Calculated properties

r²SCAN gives SmRu$_4$Sn$_6$ (I$\bar{4}$2m) a field gradient Vzz (Ru) of 5.27 ×10²¹ V/m², a field gradient's asymmetry (Ru) of 0.12, a quadrupole coupling size (Ru) of 58.6 MHz and a highest NQR line (Ru) of 17.5 MHz.
HSE06 gives 3R-LaCuO$_2$ (-1.6% (10$\bar{1}$0) biaxial strain) a lattice constant c of 16.76 Å, a density of 5.483 g/cm³, a mean distance to the nearest neighbour of 1.949 Å, a shortest distance from La to its first shell of neighbours of 2.418 Å, a longest distance from La to its first shell of neighbours of 2.448 Å and a strain normal to the (10-10) plane of 1.403 %. Measurements on unstrained LaCuO2 (R-3m) find a = 3.83, c = 17.1 Å (diffraction).